According to DFT-PBEsol, orthorhombic Ca₂PN₃ (Cmce, orthorhombic) has an atomic volume of 12.4 Å3/atom.

At the r2SCAN+rVV10 level, K3P11 (Pbcn) shows an atomic volume of 26.5 Å3/atom. When it is measured, the volume is 26.83 Å³/atom (diffraction).

At the r2SCAN+rVV10 level, trigonal AlGeSe₃ (P3̄1m, trigonal) shows an atomic volume of 23.5 Å3/atom.

At the DFT-r2SCAN level, orthorhombic La₂ZnGe₃ (Fmmm, orthorhombic) shows an atomic volume of 23.1 Å3/atom.

At the r2SCAN+rVV10 level, C4S3Cl4 (P-1) shows an atomic volume of 20.4 Å3/atom. As measured, C4S3Cl4 (P-1) has a volume of 21.18 Å³/atom (180 K, diffraction).

At the r2SCAN+rVV10 level, orthorhombic FrTlS (Pnma, orthorhombic) shows an atomic volume of 36.3 Å3/atom.

At the r2SCAN+rVV10 level, cubic Tl₃GaSb₄ (P4̄3m, cubic) shows an atomic volume of 34.5 Å3/atom.

According to DFT-r2SCAN, monoclinic ordered KZr₀.₅Ti₀.₅O₃ (Cm, monoclinic) (-0.8% uniaxial deformation along [100]) has an atomic volume of 13.3 Å3/atom.

At the DFT-r2SCAN level, rhombohedral CaAu₄ZnIn₂ (R3̄m, rhombohedral) shows an atomic volume of 20.5 Å3/atom.

At the DFT-HSE06 level, rhombohedral ordered In₀.₂Ga₀.₈Sb (R3m, rhombohedral) (under biaxial strain of -1.2% in the (0001) plane) shows an atomic volume of 29.6 Å3/atom.

According to r2SCAN+rVV10, AgTaWO6 (R3) has an atomic volume of 12.7 Å3/atom.

At the DFT-PBEsol level, GaAl2B2P3N2 (Imm2) shows an atomic volume of 12.9 Å3/atom.

At the bond-order (force field) level, cubic ordered CdTe₀.₇₅Se₀.₂₅ (P4̄3m, cubic) (under biaxial strain of -0.8% in the (001) plane) shows an atomic volume of 32.1 Å3/atom.

According to DFT-r2SCAN, cubic ScZrCoCu (F4̄3m, cubic) has an atomic volume of 16.6 Å3/atom.

According to DFT-PBEsol, HfTi3C4 (Pm-3m) has an atomic volume of 10.5 Å3/atom.

According to r2SCANh, Ag8PbMg16CdGa6S32 (P1) has an atomic volume of 22.5 Å3/atom.

According to r2SCAN+rVV10, CeSeSI2 (C2/m) has an atomic volume of 35.5 Å3/atom.

According to DFT-PBEsol, La6RhCo2 (P-31m) has an atomic volume of 29.9 Å3/atom.

According to DFT-r2SCAN, Sc6Pd2S (P21/c) has an atomic volume of 21.1 Å3/atom.

According to PET-MAD-S 1.6 (machine-learned potential), orthorhombic RbAu₂PSe₄ (I222, orthorhombic) (under biaxial strain of +0.75% in the (001) plane) has an atomic volume of 29.5 Å3/atom.

According to r2SCAN+U, monoclinic Li₄CuNi₃(PO₄)₄ (Pm, monoclinic) has an atomic volume of 9.9 Å3/atom.

At the r2SCAN+rVV10 level, KAcSnS4 (P21/m) shows an atomic volume of 28.8 Å3/atom.

At the PET-OMAD-S (machine-learned potential) level, w-BN (P63mc) shows an atomic volume of 5.9 Å3/atom. Measurements on BN (F-43m) find a volume of 5.91 Å³/atom (diffraction).

According to vdW-DF2, monoclinic SbSBr (C2/m, monoclinic) (P = 2 GPa) has an atomic volume of 28.3 Å3/atom. Experimentally, SbSBr (Pnma) at ambient pressure has a volume of 26.18 Å³/atom (diffraction).